Calculated properties

Sc2TeSe3 (space group P1), -3% biaxial strain in the (010) plane / r²SCAN / unit-cell edge length a: 6.537 Å / cell parameter along the b axis: 6.942 Å / c-axis lattice parameter: 7.370 Å / theoretical density: 4.979 g/cm³ / average nearest-neighbor distance: 2.616 Å / d_min(Se–first shell): 2.378 Å
C10H4Br2N4S4 (space group #14), at 3 GPa / r²SCAN+D3(BJ) / unit-cell edge length a: 10.79 Å / cell parameter along the b axis: 6.122 Å / c-axis lattice parameter: 10.04 Å / theoretical density: 2.504 g/cm³ / average nearest-neighbor distance: 1.344 Å / d_min(S–first shell): 1.549 Å; vs measured: C10H4Br2N4S4 (P21/c): a = 11.234, b = 6.05, c = 11.38 Å (single crystal, 296 K, single-crystal X-ray diffraction, on the paper's own axes)
MgPb3Sn2Te6 (space group #12) / HSE06 / unit-cell edge length a: 19.65 Å / cell parameter along the b axis: 4.505 Å / c-axis lattice parameter: 9.036 Å / theoretical density: 7.046 g/cm³ / average nearest-neighbor distance: 3.115 Å / angle β between the conventional lattice vectors a and c: 103.7 degrees
Mn2Fe5Co (space group #160), Ni dopant on a Fe site (site 5 of 5), 20% Ni doping / r²SCAN / unit-cell edge length a: 2.422 Å / c-axis lattice parameter: 47.73 Å / doped-site bond distance d_avg, averaged over the 12 nearest neighbours: 2.451 Å / relative change in volume per atom: 0.521 %
TiS2 (space group R-3m) / r²SCAN+D3(BJ) / unit-cell edge length a: 3.404 Å / c-axis lattice parameter: 18.67 Å / theoretical density: 2.978 g/cm³ / average nearest-neighbor distance: 2.416 Å / d_min(Ti–first shell): 2.416 Å / longest center-to-vertex distance in the Ti coordination polyhedron: 2.416 Å; vs measured: TiS2 (P-3m1): density 3.22 g/cm³ (293 K)
BaMgIn3 (space group #119), (001) in-plane biaxial strain of -0.5% / r²SCAN / unit-cell edge length a: 4.814 Å / c-axis lattice parameter: 12.64 Å / theoretical density: 5.735 g/cm³ / average nearest-neighbor distance: 3.074 Å / d_min(Ba–first shell): 3.696 Å / longest center-to-vertex distance in the Ba coordination polyhedron: 3.973 Å
ZnCd3S3Se (space group #156), at 1 GPa / r²SCAN / unit-cell edge length a: 4.077 Å / c-axis lattice parameter: 13.52 Å / theoretical density: 4.930 g/cm³ / average nearest-neighbor distance: 2.488 Å / average distance from the Zn site to its 4 nearest neighbors: 2.438 Å
hexagonal Laves phase ScFe2 (space group #194) / r²SCAN0 / unit-cell edge length a: 5.149 Å / c-axis lattice parameter: 8.286 Å; vs measured: a = 4.974, c = 8.135 Å (300 K, powder XRD)
InTe (space group C2/m), Pb substituting for In (site 2 of 3), 1 in 18 / r²SCAN+D3(BJ) / unit-cell edge length a: 18.47 Å / cell parameter along the b axis: 4.338 Å / c-axis lattice parameter: 11.04 Å / doped-site bond distance d_avg, averaged over the 4 nearest neighbours: 2.999 Å / relative change in volume per atom: 0.080 %
Ir4Ni5 (space group #139) / r²SCAN / unit-cell edge length a: 7.805 Å / c-axis lattice parameter: 3.621 Å / theoretical density: 15.99 g/cm³ / average nearest-neighbor distance: 2.575 Å / minimum distance between any two atoms: 2.573 Å
rock salt tantalum carbide (space group #225) / r²SCAN / unit-cell edge length a: 4.462 Å / theoretical density: 14.43 g/cm³ / average nearest-neighbor distance: 2.231 Å; vs measured: a = 4.452 Å, density 14.5 g/cm³ (NaCl type, X-ray density)
ordered Hg0.75Zn0.25S (space group #38) / PBEsol / unit-cell edge length a: 4.051 Å / cell parameter along the b axis: 8.143 Å / c-axis lattice parameter: 11.55 Å / theoretical density: 6.930 g/cm³ / average nearest-neighbor distance: 2.439 Å
CsMgAgS2 (space group #67) / r²SCAN / unit-cell edge length a: 6.225 Å / cell parameter along the b axis: 14.26 Å / c-axis lattice parameter: 6.231 Å / theoretical density: 3.953 g/cm³ / average nearest-neighbor distance: 2.637 Å
CoPSe (cobalt phosphoselenide) (space group #29), S dopant on a P site, sublattice concentration 1/8 / r²SCAN / unit-cell edge length a: 5.585 Å / cell parameter along the b axis: 5.617 Å / c-axis lattice parameter: 5.578 Å / doped-site bond distance d_avg, averaged over the 4 nearest neighbours: 2.276 Å / relative change in volume per atom: 0.402 %
ordered Cd0.5Zn0.5S (space group #156) / PBEsol / unit-cell edge length a: 3.940 Å / c-axis lattice parameter: 19.61 Å / theoretical density: 4.571 g/cm³ / average nearest-neighbor distance: 2.386 Å
ScGaAlN3 (space group #186), O dopant on a N site (next to 3 Al and 1 Sc), sublattice concentration 1/18 / r²SCAN / unit-cell edge length a: 3.247 Å / c-axis lattice parameter: 15.89 Å / doped-site bond distance d_avg, averaged over the 4 nearest neighbours: 2.075 Å / relative change in volume per atom: 0.427 %